DFT results

r2SCAN+rVV10 gives As1 Fr1 Rb2 in Cmcm a field gradient Vzz (Fr) of 32.4 ×10²¹ V/m², a field gradient's asymmetry (Fr) of 0.50, a field gradient Vzz (Rb) of 7.92 ×10²¹ V/m², a field gradient's asymmetry (Rb) of 0.08, a quadrupole coupling size (Rb) of 25.6 MHz and a highest NQR line (Rb) of 12.8 MHz. r2SCAN meta-GGA gives Cr1 Mn1 Ni4 Sn2 in R$\bar{3}$m a unscreened plasma energy of free electrons of 4.79 eV, a least unscreened plasma energy over polarisations of 4.20 eV, a lowest plasmon of 14.57 eV, a plasmonic quality −ε1/ε2 at 633 nm of 0.03, a sunlight absorbed by an opaque piece of 44 % and a daylight through a 10 nm film of 34 %. SCAN+rVV10 gives neutral V$_{\mathrm{Cd}}$ (site 3 of 4) in Cd4 Se1 Te4 Zn1 in Cm (30-atom simulation cell, with respect to the elemental phases) (remark: doubtful: it includes the strain energy of another functional's geometry) a formation energy of 2.78 eV. r2SCAN+rVV10 with HSE06 band edges predicts that Ra$_{\mathrm{i}}$ in Ra2 Se3 Sr1 in P$\bar{3}$m1 has a unpaired electrons (charge +2) of 0.00 and a unpaired electrons (charge +1) of 1. r2SCAN with spin–orbit coupling predicts that electrons in Na2Ca2(CO3)3 in Amm2 has a Seebeck coefficient at 900 K (doping 1e+18 per cm³) of -602 μV/K, a Seebeck coefficient at 900 K (doping 1e+19 per cm³) of -404 μV/K, a Seebeck coefficient at 900 K (doping 1e+20 per cm³) of -214 μV/K and a Seebeck coefficient at 900 K (doping 1e+21 per cm³) of -69 μV/K. r2SCAN meta-GGA gives Hf1 N3 Zr5 in Cmmm a volume of 16.0 Å³ per atom. r2SCAN+rVV10 gives melt-quenched amorphous SiO$_{2}$–SrO–Al$_{2}$O$_{3}$ (42.5 mol% SiO$_{2}$, 42.5 mol% SrO, 14.9 mol% Al$_{2}$O$_{3}$) (remark: a learned potential made the glass; this method failed its lab check; its conductivities tend to be low) a Allen-Feldman thermal conductivity (100 K) of 0.373 W/(m K), a Allen-Feldman thermal conductivity (150 K) of 0.487 W/(m K), a Allen-Feldman thermal conductivity (200 K) of 0.564 W/(m K), a Allen-Feldman thermal conductivity (250 K) of 0.618 W/(m K), a Allen-Feldman thermal conductivity (400 K) of 0.711 W/(m K) and a Allen-Feldman thermal conductivity (500 K) of 0.743 W/(m K). r2SCAN meta-GGA predicts that PbReO4Cl in Pmn21 has a mean Bader charge (Pb) of 1.51 e, a mean Bader charge (Re) of 2.96 e, a mean Bader charge (O) of -0.95 e and a mean Bader charge (Cl) of -0.69 e. r2SCAN meta-GGA predicts that D022 VNi3 in I4/mmm (+0.75% biaxial strain in the (001) plane) has a volume of 10.9 Å³ per atom. In the lab, unstrained VNi3 (I4/mmm) shows a volume of 11.14 Å³/atom (diffraction). r2SCAN meta-GGA predicts that neutral V$_{\mathrm{B}}$ in B2 Ge1 Ir5 Mg2 in P4/mbm (B-rich conditions) has a unrelaxed formation energy of 1.63 eV and a change of net moment of 0.0 μB. r2SCAN with HSE06 band edges predicts that V$_{\mathrm{La}}$ in La2 O6 W1 in Pmn2$_{1}$ (lattice site 2a (0 0.04 0), growth environment most favourable for its incorporation) (remark: further charges may be stable) has a formation energy with Fermi level at valence band top (charge -3) of 8.65 eV. r2SCAN meta-GGA predicts that a-Co$_{65}$Nb$_{6}$B$_{29}$ (at.%) (remark: a learned potential made the glass) has a harmonic heat capacity (100 K) of 0.208 J/(g K), a harmonic heat capacity (150 K) of 0.306 J/(g K), a harmonic heat capacity (200 K) of 0.370 J/(g K), a harmonic heat capacity (250 K) of 0.412 J/(g K), a harmonic heat capacity (300 K) of 0.440 J/(g K) and a harmonic heat capacity (400 K) of 0.474 J/(g K).